Crystal; Space group; Method; Result; expt.
V3Pd/AlSb(001) interface; -; r2SCAN meta-GGA; interface energy 0.83 J/m²; -
C8H8I2NO2Rh; #2; r2SCAN+rVV10; volume 14 Å³ per atom; volume = 14.70 Å³/atom (150 K, diffraction)